Within r2SCAN meta-GGA, Ru2La2B2C (C2/m, no. 12) (remark: metallic, and in good metals electrons carry most of the heat) is found to have a B/G ratio of 2.30, a longitudinal sound velocity vL of 4.95 km/s, a shear wave velocity of 2.59 km/s, a Debye sound velocity vD of 2.90 km/s, a Debye temperature θD of 337 K and a minimum phonon thermal conductivity of 0.86 W/mK.

PbS (P21/m) was studied in r2SCAN+rVV10, where its B/G ratio equals 2.42, its longitudinal sound velocity vL equals 2.45 km/s, its shear wave velocity equals 1.27 km/s, its Debye sound velocity vD equals 1.42 km/s, its Debye temperature θD equals 137 K and its minimum phonon thermal conductivity equals 0.29 W/mK. Experimentally, PbS (Fm-3m) has a transverse speed of sound of 1900 m/s (300 K, ultrasonic pulse-echo) and a mean speed of sound of 2.128 km/s. Experimentally, PbS (cubic, Fm-3m) has a Debye temperature of 227 K (single crystal). Experimentally, PbS (galena, Fm-3m) has a longitudinal speed of sound of 3.77 km/s (mean value for mineral).

Within r2SCAN meta-GGA, Li15Si4 (I-43d, no. 220) (remark: metallic, and in good metals electrons carry most of the heat) is found to have a B/G ratio of 1.42, a longitudinal sound velocity vL of 7.00 km/s, a shear wave velocity of 4.22 km/s, a Debye sound velocity vD of 4.67 km/s, a Debye temperature θD of 554 K and a minimum phonon thermal conductivity of 1.4 W/mK.

Within r2SCAN+rVV10, C7H14ClNS2Sn (P-1, no. 2) is found to have a B/G ratio of 2.08, a longitudinal sound velocity vL of 3.09 km/s, a shear wave velocity of 1.67 km/s, a Debye sound velocity vD of 1.87 km/s, a Debye temperature θD of 251 K and a minimum phonon thermal conductivity of 0.73 W/mK.

Hg3Bi2S2Cl8 (C2/m, no. 12) was studied in r2SCAN+rVV10, where its B/G ratio equals 2.80, its longitudinal sound velocity vL equals 2.91 km/s, its shear wave velocity equals 1.43 km/s, its Debye sound velocity vD equals 1.60 km/s, its Debye temperature θD equals 160 K and its minimum phonon thermal conductivity equals 0.36 W/mK.

C8H5NO8U (C2/c, no. 15) was studied in r2SCAN+rVV10, where its B/G ratio equals 2.30, its longitudinal sound velocity vL equals 3.80 km/s, its shear wave velocity equals 1.99 km/s, its Debye sound velocity vD equals 2.23 km/s, its Debye temperature θD equals 298 K and its minimum phonon thermal conductivity equals 0.87 W/mK.

AlZn4Sr2Ge3 (P-4m2, no. 115) was studied in r2SCAN meta-GGA (remark: metallic, and in good metals electrons carry most of the heat), where its B/G ratio equals 1.78, its longitudinal sound velocity vL equals 4.48 km/s, its shear wave velocity equals 2.54 km/s, its Debye sound velocity vD equals 2.83 km/s, its Debye temperature θD equals 309 K and its minimum phonon thermal conductivity equals 0.72 W/mK.

CrS2O8 (P1, no. 1) was studied in r2SCAN+U, where its B/G ratio equals 1.82, its longitudinal sound velocity vL equals 5.27 km/s, its shear wave velocity equals 2.97 km/s, its Debye sound velocity vD equals 3.30 km/s, its Debye temperature θD equals 420 K and its minimum phonon thermal conductivity equals 1.1 W/mK.